{"formula": "SiSe2 (silicon diselenide)", "sg": "Ibam, no. 72", "experimental value": "formation enthalpy = -180 kJ/mol (298 K, thermochemical tables)", "xc": "r2SCAN", "enthalpy of formation [eV per atom]": -0.52}
{"formula": "Ba6 Ga4 O15 Sc2", "sg": "P2/c, no. 13", "xc": "r2SCAN", "enthalpy of formation [eV per atom]": -2.88}